Computed values

| Compound | Space group | System | Functional | Remark | Formation energy per atom [eV atom⁻¹] | experimental value |
|---|---|---|---|---|---|---|
| Y₈RhGe₃Te₄ | R-3m, #166 | - | r²SCAN+rVV10 | - | -1.33 | - |
| TaMoRh₆ | P4/mmm, #123 | - | r2SCAN meta-GGA | - | -0.43 | - |
| WMoRuRh | P4mm, #99 | 1/1 superlattice | PET-OMat-S (machine-learned potential) | - | -0.06 | - |
| RhPt₁₂Sb₃ | P4/mmm, #123 | - | r2SCAN meta-GGA | - | -0.10 | - |
| Sr₃ScBi₃ | C2/m, #12 | - | r²SCAN+rVV10 | - | -0.98 | - |
| CsSnAlF₆ | P1, #1 | - | SG4 | doubtful: it includes the strain energy of another functional's geometry | -2.91 | - |
| TiAsH | F-43m | - | TM | - | 0.03 | - |
| Ba₂PdAg | P4/mmm, #123 | - | r2SCAN meta-GGA | - | -0.39 | - |
| Pt₅Cu₇ | Cmmm, #65 | - | optB88-vdW | doubtful: it includes the strain energy of another functional's geometry | -0.07 | - |
| Zn₂Be₃Te₅ | Cmc2₁, #36 | - | r2SCAN meta-GGA | - | -0.48 | - |
| CsBa2Ti2F11 | I-4m2 | - | r²SCAN+U | - | -3.83 | - |
| KCr₃O₈ | C2/m, #12 | - | r²SCAN+U | - | -1.95 | - |
| La₄O₄SeS₂ | Amm2, #38 | - | r2SCAN meta-GGA | - | -3.14 | - |
| InNiCu₂Sn₈ | I4/mmm, #139 | - | MACE-MPA-0 (machine-learned potential) | - | 0.03 | - |
| Li₄TiIrO₆ | C2, #5 | - | r2SCAN meta-GGA | - | -2.19 | - |
| LiSe | Immm, #71 | - | DFT (PBEsol) | - | -0.88 | - |
| Pb₈Y₆OF₃₂ | R-3, #148 | - | r2SCAN meta-GGA | - | -3.49 | - |
| SnSi₆C₇ | Imm2, #44 | - | DFT (PBEsol) | - | -0.08 | - |
| Pt₆Ga₈Al | R-3, #148 | - | r2SCAN meta-GGA | - | -0.69 | - |
| Cs₂KBiCl₆ | P2₁/c, #14 | - | r²SCAN+rVV10 | - | -1.95 | - |
| Nb2RhCo | P4/mmm | - | DFT (PBEsol) | - | -0.25 | - |
| Nb₂NiAs | P2₁/m, #11 | - | r2SCAN meta-GGA | - | -0.55 | - |
| TiBr₂Cl | Amm2, #38 | - | rev-vdW-DF2 | - | -1.61 | - |
| Sr₂Mg₁₂Al₇ | P-3, #147 | - | r2SCAN meta-GGA | - | -0.02 | - |
| K2TlAgCl5 | P4/mmm | - | r²SCAN+rVV10 | - | -1.47 | - |
| SrPtZn6 | P4/mmm | - | r2SCAN meta-GGA | - | -0.29 | - |
| defect chalcopyrite manganese gallium selenide | - | - | r2SCAN meta-GGA | - | -0.79 | - |
| Co2TiSi | Fm-3m | - | r2SCAN meta-GGA | - | -0.69 | formation enthalpy -245.6 kJ/mol (powder, 298 K, high-temperature direct synthesis calorimetry) |
| InSbTe3 | Pnma | - | r²SCAN+rVV10 | - | -0.24 | - |
| TiFeRhSn | F-43m, #216 | - | r2SCAN meta-GGA | - | -0.48 | - |
| V₃Mn₃C | Fd-3m, #227 | - | r2SCAN meta-GGA | - | -0.20 | - |
| NaTlS2 | Pna21 | - | r²SCANh | - | -0.71 | - |